Calculations on PbTi2O6 (C2/m) with r2SCAN+rVV10 yield a shear modulus of 67 GPa and a Young's modulus of 176 GPa.
Calculations on ScPd6Sb (P4/mmm, No. 123) (biaxially strained by +2.4% in the (100) plane, cell otherwise fixed) with SevenNet-l3i5 (machine-learned potential) yield an energy relative to the unstrained cell of 19.09 meV/atom and a mean in-plane stress, positive in tension of 7.234 GPa.
With r2SCAN+rVV10, we obtain for NaPuCl5 (C2/c, No. 15) a net moment of 0.57 μB/atom.
With QSGW with the vertex, we obtain for KHf2N3 (I4/mmm, No. 139) a band gap by QSGW with the vertex of 3.26 eV and a least direct gap by QSGW with the vertex of 3.26 eV.
Calculations on substitutional nitrogen on the oxygen site neighboring substitutional germanium on the lanthanum site in hexagonal La2O3 with HSE06 (remark: some electrons of Ge_La–N_O(-4) may be the host's own) yield a metastable transition level above valence band (-3/-4) of 4.40 eV and a metastable transition level below conduction band (-3/-4) of 0.91 eV.
Calculations on GdTa3O9 (P21/m) with an estimate of Ce³⁺'s light (PBEsol ΔSCF and a learned potential's force constants, scaled to measurement) yield an estimated energy of Ce³⁺'s 5d-4f emission of 2.88 eV.
With HSE06+D3(BJ), we obtain for MgSnO3 (P21/m, No. 11) (+3% biaxial strain parallel to (001)) a lowest optical phonon at the zone centre (negative if imaginary) of 93.92 cm⁻¹.
Calculations on electrons in BaInGeF (P4/nmm) with r2SCAN + spin-orbit coupling (remark: The undoped crystal's own electrons and holes change the coefficient by 10 μV/K or more up to 10²⁰ per cm³ at 300 K, up to 10²⁰ at 600 K and up to 10²¹ at 900 K, and the second set's often at heavier doping and lower temperature too. Those values, of which some even have their sign reversed, hang on the overlap, and on giving electrons and holes the same relaxation time. r2SCAN can close a real gap. HSE06 gives these bands no gap) yield a Seebeck coefficient at 300 K (doping 1e+21 per cm³) of 5 μV/K.
Calculations on Rb3TeO3F3 (R3) with r2SCAN+D4 yield a mean electron mass of 0.67 m_e.
Calculations on BaBi2 (I41/amd, No. 141) with r2SCAN yield a bulk modulus of 39 GPa.
With PBEsol, we obtain for ZrGe2 (Fddd, No. 70) (keeping the TaGe2 lattice) a lowest optical phonon at the zone centre (negative if imaginary) of 121.0 cm⁻¹.
With r2SCAN, we obtain for Sr4In5Ge2 (P2/m, No. 10) a plasma frequency of 3.27 eV, a rms Fermi velocity of 5.28 ×10⁵ m/s, a resistivity times mean free path of 27.0 ×10⁻¹⁶ Ω m², a lowest plasma frequency of 2.85 eV, a highest plasma frequency of 3.68 eV and a resistivity times mean free path along best axis of 23.0 ×10⁻¹⁶ Ω m².
With r2SCAN+U, we obtain for CrF3 (P4/mbm) an elastic constant (C11) of 113 GPa, an elastic constant (C12) of 61.5 GPa, an elastic constant (C13) of 11.9 GPa, an elastic constant (C33) of 336 GPa, an elastic constant (C44) of 28.9 GPa and an elastic constant (C66) of 130 GPa.
Calculations on Sc3Zn (Immm, No. 71) with r2SCAN yield a states at the Fermi level per eV per atom of its element (Sc 3d) of 0.84 and a states at the Fermi level per eV per atom of its element (Zn 3d) of 0.016.
With r2SCAN, we obtain for the (102) CsCu4Se3 surface (P4/mmm, No. 123) a surface energy of 0.21 J/m2.
With PBE0, we obtain for the hydrogen interstitial neighboring substitutional zinc on the tin site in rutile SnO2 (P42/mnm, No. 136) (remark: the host may rearrange around Zn_Sn–H_i(+1)) a transition level above valence band (+1/0) of 1.10 eV.
With PBEsol, we obtain for MgGeN2 (R-3m) (remark: doubtful: two programs disagree under PBEsol) a mean lattice thermal conductivity at 300 K of 19.17 W/(m K) and a mean lattice thermal conductivity at 300 K with a single isotope of each element of 20.22 W/(m K).
With r2SCAN, we obtain for Mn5Ru6Si (Immm, No. 71) a resistivity times mean free path along worst axis of 32.4 ×10⁻¹⁶ Ω m².
Calculations on orthorhombic EuF3 with PET-OMATPES (a learned potential that was trained on r2SCAN), at its own relaxed structure and not DFT's yield an energy of formation of -4.00 eV/atom. Experiment gives it a formation enthalpy of -1584.1 kJ/mol, or -4.1045 eV/atom (orthorhombic, 298.15 K).
With r2SCAN+rVV10 with HSE06 band edges, we obtain for substitutional potassium on the barium site in rock-salt BaTe (remark: further charges may be stable) a transition level above valence band (0/-1) of 0.20 eV and a transition level below conduction band (0/-1) of 2.10 eV.
Calculations on Rb2CuCo3F12 (P-1) with r2SCAN+U yield an electrons per atom (filled shells, Rb 4p) of 6.0, a band centre from the valence band top (filled shells, Rb 4p) of -9.59 eV, an electrons per atom (filled shells, Cu 3d) of 9.1, a band centre from the valence band top (filled shells, Cu 3d) of -2.11 eV, an electrons per atom (filled shells, Co 3d) of 6.8 and a band centre from the valence band top (filled shells, Co 3d) of -4.66 eV.
Calculations on Ta4Pt3 (P6/mmm, No. 191) with optB86b-vdW yield an energy of formation of -0.46 eV/atom.
Calculations on Ag2InGeS4 (I-4) with r2SCAN yield a nearest neighbours (Ge–S) of 2.40 Å, a nearest neighbours (In–S) of 2.49 Å and a nearest neighbours (Ag–S) of 2.55 Å.
With r2SCAN+rVV10, we obtain for the (10-12) BaSrAg2P2 surface (P-3m1, No. 164) (P-terminated, with Ag beneath) an outer atoms move out from slab middle (P) of -0.23 Å.
With r2SCAN+D3(BJ), we obtain for Hf2ZrSnS7Te (Pm, No. 6) (superlattice, 2/2 stacking) a density of 5.314 g/cm³, a mean distance to the nearest neighbour of 2.562 Å, a lattice constant a of 6.433 Å, a lattice constant b of 3.658 Å, a lattice constant c of 24.41 Å and a β of the conventional cell of 90.20 °.
Calculations on Tl2FeF6 (P-1, No. 2) with r2SCAN+U yield a sizes of spin moments (with spin-orbit coupling, Fe) of 4.04 μB and a net spin moment (with spin-orbit coupling) of 4.10 μB per formula unit.
Calculations on ordered Hf0.5Ti0.5Mn (Fm-3m, No. 225) with r2SCAN yield a states at the Fermi level of 1.35 per eV per atom.
Calculations on the (101) Pd8In2Se surface (P4/mmm, No. 123) (terminated by a half layer of Pd, with Pd and Pd beneath) with r2SCAN yield a tensile surface stress averaged over directions of 1.0 N/m.
With PBEsol, we obtain for Ti5Pd (P4/mmm, No. 123) (remark: without LO-TO splitting) a top optical phonon of 269 cm-1.
With r2SCAN+U+rVV10, we obtain for K2MoBr6 (I4/m, No. 87) a quadrupole coupling size (Mo) of 5.84 MHz and a highest NQR line (Mo) of 1.75 MHz.
With r2SCAN+rVV10, we obtain for NaLa2InSe4 (P2/m, No. 10) a distance to the next valence band of 1.74 eV.
With r2SCAN+rVV10, we obtain for Ni2GaTe3 (P-3m1) an interband ε2 (3 eV) of 12 and an interband ε2 (5 eV) of 6.6.